Computed values

ordered Si$_{0.5}$Ge$_{0.5}$ [#45]
functional: DFT-r2SCAN
remark: doubtful
enthalpy of mixing ΔH$_{mix}$ with respect to pure Ia$\bar{3}$ silicon and Ia$\bar{3}$ germanium: 16.01 meV/atom

BiCrPaO$_5$ [#15]
functional: r2SCAN+U shifted to the HSE06 gap
long-wavelength limit of the optical refractive index n$_∞$: 2.68
high-frequency dielectric constant: 7.16
RI at 589 nm: 2.00
birefringence Δn at long wavelengths: 0.393
Δn at 589 nm: 0.668
E$_{onset}$ (direct absorption, α = 1/μm): 0.89 eV

NaSb [P21/c]
functional: r2SCAN+rVV10
energy above the convex hull: 0.0 meV/atom
crystal binding energy relative to isolated atoms: 2.40 eV per atom
calculated density: 4.12 g/cm³
formation energy with SOC: -0.439 eV per atom
experiment: density 4.03 g/cm³ (monoclinic, calculated from crystal structure), formation enthalpy -66.11 kJ/mol (selected value of Hultgren et al.)

interface between Ag(001) and TeO$_2$(101)
functional: r2SCAN+rVV10
remark: this method failed a lab check: a work of adhesion's change between two substrates
ideal work of separation (W$_{sep}$): 0.61 J/m2
min(W$_{sep}$, 2γ_metal): 0.61 J/m2
Young contact angle θ$_Y$: 122 degrees